Simulation summary

MnCuP2O7 (C2, #5) by HSE06 → calculated band gap 2.17 eV
LaPtGe2Al (I4mm) by HSE06 → calculated band gap 0.00 eV
wurtzite cadmium sulphide (P6_3mc, #186) by DD-r2SCANH → calculated band gap 2.56 eV; vs measured: band gap 2.42 eV
Sm3CuO (Cmcm) by r2SCAN (remark: 4f levels left out) → calculated band gap 0.00 eV
V2Ir3In intermetallic (P4/mmm, #123) by HISS → calculated band gap 0.00 eV
cubic SZO by HSE06 → calculated band gap 4.88 eV
CaCo2Si2 (calcium cobalt silicide) (P4/nmm, #129) by HSE06 → calculated band gap 0.00 eV
NaSn6Ge24MoTe32 (P1, #1) by r2SCAN+rVV10 → calculated band gap 0.07 eV
RaPb(SO4)2 (Pmc21) by HSE06 → calculated band gap 6.17 eV
IrRh2Pt (I-4m2) by HSEsol → calculated band gap 0.00 eV
IrY8Ge3Te4 (R-3m, #166) by r2SCAN+rVV10 → calculated band gap 0.00 eV
GaSi4H3Se (P2_1/m, #11) by HSE06 → calculated band gap 2.47 eV
NiFeP2O8 (R3, #146) by r2SCAN+U → calculated band gap 0.30 eV
francium hydride (Pm-3m, #221) by r2SCAN+rVV10 → calculated band gap 2.85 eV
NbTi2SnS8 (niobium titanium tin sulfide) (C2, #5), sheet, 3 layers by HSE06+D3(BJ) → calculated band gap 0.00 eV
HfSn2PtS8 (hafnium tin platinum sulfide) (P2/m, #10), on the lattice of HfSn2PtSe8 by SCAN → calculated band gap 1.02 eV
C15H15NO3S (P-1) by HSE06 → calculated band gap 4.77 eV
zinc germanium phosphide (P-4m2, #115), +1% biaxial strain in the (001) plane by PBEsol (remark: doubtful: the gap is so narrow that the bands may be crossed or inverted) → calculated band gap 0.09 eV; vs measured: unstrained ZnGeP2 (chalcopyrite, I-42d): band gap 2.2 eV (0 K, direct)
KPbTbCl6 (potassium lead terbium chloride) (P-31c, #163) by HSE06 (remark: 4f levels left out) → calculated band gap 5.60 eV
As2S3 (C2) by HSE06 → calculated band gap 1.97 eV; vs measured: As2S3 (amorphous): optical gap 2.4 eV (optical absorption and photoconductivity)
Li3LaI6 (lithium lanthanum iodide) (C2, #5) by HSE06 → calculated band gap 4.05 eV
NbVS3 (niobium vanadium sulfide) (P-3c1, #165) by r2SCAN+rVV10 → calculated band gap 0.00 eV
BaSr2Ti3O9 (barium strontium titanium oxide) (P-3m1, #164), +2.4% uniaxial strain along [11-20] by PBEsol+U → calculated band gap 2.01 eV
mcconnellite (cuprous chromite) by HSE06 → calculated band gap 3.27 eV; vs measured: band gap 3.2 eV
Bi2Ge3O9 (P6_3/m, #176) by an optimally tuned hybrid with spin-orbit coupling → calculated band gap 5.15 eV
RhPt2AlGa (Cmmm), 1 + 1 superlattice by r2SCAN → calculated band gap 0.00 eV
Rb14Ba2O9 (rubidium barium oxide) (P-3, #147) by HSE06 → calculated band gap 2.55 eV
C4H12Cl2PdS2 (P2_1/c, #14) by HSE06 → calculated band gap 3.59 eV
Al2Ga4N5P (Cm, #8) by HSE06 → calculated band gap 1.01 eV
Zr2NbAl (P4/mmm) by r2SCAN → calculated band gap 0.00 eV
AgLi3H4Se4 (P2, #3) by HSEsol → calculated band gap 3.12 eV
molybdenum disulphide (P-6m2, #187) by HSE06 → calculated band gap 1.80 eV